DFT results

formula & symmetry & case & theory & average volume per atom [Å³ per atom] & lab value \\
\hline
Hf3Ru2Cu & P4/mmm & - & SOGGA & 16.3 & - \\
2H-tantalum(IV) selenide & - & - & r2SCAN+D4 & 22.6 & volume = 21.58 Å³/atom (diffraction) \\
Sn3Si & I-42d & - & AM05 & 24.4 & - \\
K2UOS3 & Immm & - & r2SCAN+rVV10 & 25.3 & - \\
ordered Cu3Si0.5Ge0.5 & Pmm2 & -2% uniaxial strain along [100] & PBEsol & 11.9 & - \\
FeSn (iron monostannide) & C2/m & - & r2SCAN & 17.9 & FeSn (P6/mmm): volume = 18.15 Å³/atom (diffraction) \\
Co3Ni & R-3m & +1.5% biaxial strain in the (0001) plane & MACE-MPA-0 (machine-learned potential) & 11.2 & - \\
Ba4TiSb4 & P4_2/nmc & - & r2SCAN+rVV10 & 40.2 & - \\
Gd5Tc2O12 & C2/m & - & r2SCAN & 13.5 & - \\
Mg11Zn24GeO36 & Fmm2 & - & r2SCANh & 11.8 & - \\
PtAu2 & P-3m1 & - & vdW-DF3-opt1 & 16.5 & - \\
Ba8AuN2 & C2/c & - & r2SCAN+rVV10 & 50.2 & - \\
zinc-blende mercuric selenide & F-43m & - & revPBE+D3 & 29.1 & volume = 28.07 Å³/atom (diffraction) \\
Ti6SiC4 & Cmcm & - & r2SCAN & 11.8 & - \\
K2ScPuTe4 & P2/m & - & r2SCAN+rVV10 & 34.4 & - \\
Hg3PaSe2F6 & C2/m & - & r2SCAN+rVV10 & 19.3 & - \\